For bromine, the ionization energy is 11.81 eV. Krypton has an ionization energy of 14.00 eV. The ionization energy of rubidium is 4.18 eV. The element strontium has an ionization energy of 5.69 eV. The ionization energy of the yttrium atom is 6.22 eV. Zirconium's ionization energy is 6.63 eV.